LiO10V4 in No. 1 was studied in r2SCAN+U, where its calculated least direct gap equals 0.92 eV.
Within r2SCAN+rVV10, F4GaH4N in No. 140 is found to have a calculated least direct gap of 6.39 eV.
O4Sc2Sr in No. 63 was studied in HSE, where its calculated least direct gap equals 4.58 eV.
Within GW (G₀W₀@r2SCAN), Bi2Ca3Te6 in No. 166 is found to have a calculated least direct gap of 1.47 eV, a quasiparticle weight at valence top of 0.76, a quasiparticle weight at conduction bottom of 0.78, a calculated band gap with spin-orbit coupling of 0.46 eV and a calculated least direct gap with spin-orbit coupling of 0.46 eV.
N7NaP4 in No. 15 was studied in HSE, where its calculated least direct gap equals 5.77 eV and its calculated band gap with spin-orbit coupling equals 5.75 eV.
AgPt2S4 in P2/m was studied in r²SCAN, where its calculated least direct gap equals 0.93 eV and its calculated band gap with spin-orbit coupling equals 0.48 eV.
CsF6GeNa in No. 57 was studied in r²SCAN, where its calculated least direct gap equals 7.07 eV.
chalcopyrite MgSiAs2 in I-42d was studied in HSE06+D3, where its calculated least direct gap equals 1.68 eV, its density equals 3.74 g/cm³ and its energy above competing phases equals -5 meV/atom. As measured, it has an optical gap of 1.83 eV (at an unstated temperature).
AcCuTe2 in No. 14 was studied in HSE, where its calculated least direct gap equals 1.42 eV and its calculated band gap with spin-orbit coupling equals 1.16 eV.
Within HSE, CaSc2Te4 in No. 10 is found to have a calculated least direct gap of 0.91 eV and a calculated band gap with spin-orbit coupling of 0.61 eV.
Cr3BO6 in Pnma was studied in HSE, where its calculated least direct gap equals 4.26 eV.
Ag6SeS2 in C2/m was studied in r²SCAN, where its calculated least direct gap equals 0.45 eV.